Simulation summary

| crystal | symmetry | case | measured | theory | remark | mean atomic volume [Å³/atom] |
|---|---|---|---|---|---|---|
| rhodium metal | R-3m | - | Rh (Fm-3m): volume 13.75 Å³/atom (diffraction) | optB88-vdW | - | 14 |
| B4N2PSb | Cm | -2% biaxial strain in the (100) plane | - | r2SCAN+rVV10 | - | 11 |
| intermetallic TiTa | P4/nmm | - | - | MACE-MPA-0 (machine-learned potential) | doubtful: it relaxed to a cell whose proportions differ from the given one's by over 8% | 18 |
| LaCu2BiO2Se2 | Cmm2 | - | - | SevenNet-0 (machine-learned potential) | - | 18 |
| intermetallic La2Ni4Ga3Al | P-4m2 | - | - | r²SCAN | - | 17 |
| CaSiN2 | P4/nmm | - | CaSiN2 (Pbca): volume 12.11 Å³/atom (150 K, diffraction) | LDA | - | 11 |
| intermetallic SrAu5 | F-43m | - | SrAu5 (P6/mmm): volume 21.10 Å³/atom (diffraction) | r²SCAN | - | 20 |
| intermetallic Ni2Ga3 | P-3m1 | - | volume 13.89 Å³/atom (diffraction) | r²SCAN | - | 14 |
| AuS2Br | C222_1 | - | - | r2SCAN+rVV10 | - | 26 |
| Ca3Rh2Ge4 | C2/m | - | - | r²SCAN | - | 21 |
| yttrium iridium germanide YIr6Ge4 | P-6m2 | - | - | r²SCAN | - | 16 |
| intermetallic Pt2Ag2Au5 | P-1 | - | - | r²SCAN | - | 17 |
| Cs6GaAs3 | P21/m | - | - | r2SCAN+rVV10 | - | 37 |
| Ta2Pt2S6TeSe | Cm | - | - | r2SCAN+D3(BJ) | - | 20 |
| intermetallic Zr5Fe2Au | I4/mcm | - | - | r²SCAN | - | 19 |
| In3AlP2Sb2 | Cmm2 | - | - | r²SCAN | - | 29 |